TlSe-type TlInS2 (I4/mcm) / r2SCAN / magnetic moment per atom 0.00 μ_B/atom
MgRhCu4 (F-43m) / r2SCAN / plasma frequency 4.53 eV / root-mean-square Fermi velocity 4.94 ×10⁵ m/s / product of electrical resistivity ρ and carrier mean free path λ 12.2 ×10⁻¹⁶ Ω m²
NaLiThS₃ (P2₁/m, No. 11) / r2SCAN shifted to the HSE06 gap / direct-transition absorption onset at α = 1 × 10⁴ cm⁻¹ 3.62 eV / theoretical E_onset − E_g 0.35 eV / direct-transition absorption onset at α = 10 × 10⁴ cm⁻¹ 4.06 eV / 589 nm absorption coefficient due to k-conserving transitions 0.00 per μm / maximum theoretical PV efficiency for a 0.5-micrometer-thick absorber (direct absorption only) 0.8 %
skutterudite ThPt₄Ge₁₂ / r2SCAN / volume per atom 18.9 A^3/atom
V4AuGaN2 (P-6m2) / r2SCAN / resistivity–mean free path product along the worst axis 37.3 ×10⁻¹⁶ Ω m² / spin polarization of the current 0.0 %
AcAu₃Si (I4mm, No. 107) / r2SCAN / ⟨V_Bader⟩(Ac) 24.1 Å³ / ⟨V_Bader⟩(Au) 24.0 Å³ / ⟨V_Bader⟩(Si) 13.5 Å³
C₁₂H₁₂Ag₂N₈Zn (P4̄2₁c, No. 114) / r2SCAN+rVV10 / u_rms,∥c(N, 298 K) 0.146 angstrom / √⟨u_⊥c²⟩ of N at 298 K 0.138 angstrom / u_rms,∥c(H, 298 K) 0.223 angstrom / √⟨u_⊥c²⟩ of H at 298 K 0.211 angstrom
Rb₂UPu₂S₆ (C2/m, No. 12) / r2SCAN+rVV10 / volume per atom 30.6 A^3/atom
ScPdZn₄ (F4̄3m, No. 216) / r2SCAN / EFG tensor eigenvalue V_zz for Sc 0.00 ×10²¹ V/m² / EFG tensor eigenvalue V_zz for Pd 0.00 ×10²¹ V/m² / EFG tensor eigenvalue V_zz for Zn -1.90 ×10²¹ V/m² / asymmetry parameter of the electric field gradient at Zn 0.00 / magnitude of the Zn quadrupole coupling constant 5.60 MHz / highest-frequency Zn NQR line 1.68 MHz
Cd₄ZnSSe₄ (R3m, No. 160) / MACE-MPA-0 (machine-learned potential) / E_f -0.64 eV per atom
MnInAlSe4 (I-4) / r2SCAN+rVV10 / slope of E_g versus pressure 24.1 meV/GPa / theoretical band gap volume deformation potential -0.88 eV / theoretical volume deformation potential of the minimum direct band gap -0.88 eV / d(log moment)/d(log volume) 0.05 / incompressibility K 36.4 GPa
Y₂MgSe₃ (I4/mmm, No. 139) / r2SCAN / L* value 68 / a* value 0.00 / b* (CIELAB color) 39 / CIELAB chroma C* 39
InMo₃O₆ (Cm, No. 8) / r2SCAN / magnetic moment per atom 0.00 μ_B/atom
α-Sb₂Te₃ / RPBE (remark: it relaxed far from the starting structure) / volume per atom 43.0 A^3/atom [experiment: volume 31.24 Å³/atom (diffraction)]
Ru₂CuAl₆ (C2/m, No. 12), (100)-oriented surface, 16.7 Å thin film / MACE-MPA-0 (machine-learned potential) / surface energy per unit area 1.38 J m-2
LiSi₂As₃ (Cc, No. 9) / r2SCAN / volume per atom 21.4 A^3/atom